InRhNbLi [F-43m, no. 216]
functional: HSE06 hybrid DFT
calculated lowest direct bandgap: 1.44 eV
calculated electronic band gap Eg with SOC included: 1.09 eV

AlKO2 [P-3m1, no. 164]
functional: GGA-PBEsol
cell volume per atom: 11.2 Å³ per atom
experiment: AlKO2 (Pbca): volume 14.35 Å³/atom (diffraction)

Ti2Se [Pnnm]
functional: r2SCAN meta-GGA
net spin moment: 0.00 Bohr magnetons per atom

MgCd3Te4 [Amm2], electrons
functional: HSE06 + SOC
thermopower at 300 K for a doping level of 1e+18 cm⁻³: -228 μV K⁻¹
thermopower at 300 K for a doping level of 1e+19 cm⁻³: -79 μV K⁻¹
thermopower at 300 K for a doping level of 1e+20 cm⁻³: -22 μV K⁻¹

(Ta0.75Ti0.25)2GaC [P6_3/mmc, no. 194], random solid solution
functional: r2SCAN meta-GGA
ΔHf: -0.68 eV atom⁻¹

Cs3TmF6 [P-1]
functional: r2SCAN meta-GGA
hole mass 21° off [11−1]: 5.2 m0
hole mass 17° off [1−1−1]: 11 m0
hole mass 23° off [1−11]: 21 m0

Ir2VTa [P4/mmm, no. 123]
functional: r2SCAN meta-GGA
elastic constant C11: 518 GPa
elastic constant C12: 136 GPa
elastic constant C13: 211 GPa
elastic constant C33: 471 GPa
elastic constant C44: 152 GPa
elastic constant C66: 79.9 GPa

Ru3La2Ge5 [Ibam, no. 72]
functional: r2SCAN meta-GGA
volumetric mass density: 8.40 g/cm^3

ScAsO4 [I4_1/a, no. 88]
functional: GGA-PBEsol
min. optical phonon freq. at Γ (imag. as negative): 168.9 1/cm

TiBa2As2 [Ibam, no. 72]
functional: r2SCAN+rVV10
n(As 4p) per atom summed over filled states: 4.5
occupied As 4p band centre relative to EF: -3.01 eV

Fe5PdNi6 [Cmmm], -4.5% uniaxial strain along [100]
functional: vdW-DF2
net spin moment: 1.35 Bohr magnetons per atom

RuIn2BiO8 [Cmmm, no. 65]
functional: r2SCAN meta-GGA
shear modulus: 68.8 GPa
Young's modulus of elasticity: 182 GPa
Poisson's ratio σ: 0.32
volumetric mass density: 7.33 g/cm^3
bulk modulus B: 168 GPa
AU: 2.4

PtTi3 [Pm-3n, no. 223]
functional: SevenNet-0 (machine-learned potential)
cell volume per atom: 16.0 Å³ per atom
experiment: volume 15.91 Å³/atom (diffraction)

HfFe3Si2 [C2/m]
functional: r2SCAN meta-GGA
nearest-neighbour bond length d(Fe–Si): 2.23 Å
shortest Fe–Fe distance: 2.42 Å
nearest-neighbour bond length d(Hf–Si): 2.80 Å

Mg6SeTe5 [R3], +1% biaxial strain in the (10-10) plane
functional: PET-OMat-S (machine-learned potential)
cell volume per atom: 33.5 Å³ per atom

TaTi5C6 [C2/m, no. 12], (0 1 0) face, top layer Ti2C2, then TiTaC2
functional: r2SCAN meta-GGA
specific surface energy: 3.77 J m-2

AlCuGeTe4 [I-4, no. 82]
functional: r2SCAN+rVV10
u_rms,∥c(Te, 298 K): 0.109 Å
root-mean-square displacement of tellurium perpendicular to the c axis at 298 K: 0.110 Å

BaV2O6 [P-31m]
functional: r2SCAN + SOC
undoped electrical conductivity over relaxation time along the a axis at 900 K: 0.00017 ×10¹⁸ per Ω m s
intrinsic c-axis conductivity per unit relaxation time (σc/τ) at T = 900 K: 6e-05 ×10¹⁸ per Ω m s

PbB4O7 [Pmn2_1, no. 31]
functional: r2SCAN meta-GGA
remark: signs depend on the cell's orientation
ionic contribution to the electro-optic coefficient r13: 2.00 pm/V
ionic contribution to the electro-optic coefficient r33: 3.02 pm/V
ionic contribution to the electro-optic coefficient r42: 1.76 pm/V
ionic contribution to the electro-optic coefficient r23: 1.46 pm/V
ionic contribution to the electro-optic coefficient r51: 0.75 pm/V

Pt4Ni3 [I4/mmm, no. 139], double counting: fixed, bands: r2scan, kelvin: 600
functional: r2SCAN+DMFT at 600 K with a fixed double counting, paramagnetic
PM-state E_gap (DMFT): 0.0 eV
maximum persistent local magnetic moment along one axis in the paramagnetic state (DMFT): 0.32 μB
largest DMFT instantaneous on-site magnetic moment (z component): 1.06 μB

SnCaBa [Pnma, no. 62], Ba 3d core level, reference: barium, in space group 229
functional: r2SCAN meta-GGA
core-level-to-VBM binding energy difference: 780.16 eV
XPS binding energy shift: -0.34 eV
ΔBE (initial-state contribution): -0.85 eV
screening contribution to the core-level shift: 0.52 eV

amorphous Hf0.6Al0.16Zr0.16Ta0.08O1.96
functional: r2SCAN+rVV10
remark: a learned potential made the glass
⟨Z*⟩ of Al: 3.10 e
⟨Z*⟩ of Hf: 4.98 e
⟨Z*⟩ of O: -2.43 e
⟨Z*⟩ of Ta: 5.92 e
⟨Z*⟩ of Zr: 5.03 e

AlGa3N2P2 [P3m1, no. 156], uniaxially strained by +1.5% along [11-20]
functional: GGA-PBEsol
cell volume per atom: 15.6 Å³ per atom

SnBaSb2 [P4/nmm, no. 129]
functional: r2SCAN meta-GGA
cell volume per atom: 35.8 Å³ per atom